DFT results

- monoclinic Al2In2Y3 (space group No. 12): r2SCAN meta-GGA electrons per atom (filled shells, Al 3p) 2.2, band centre from the Fermi level (filled shells, Al 3p) -2.68 eV
- RbAuCl4 (space group C2/c): SCAN (remark: doubtful: it includes the strain energy of another functional's geometry) energy of formation -1.16 eV/atom; vs expt.: formation enthalpy -614 kJ/mol, or -1.06 eV/atom (isoperibol solution calorimetry)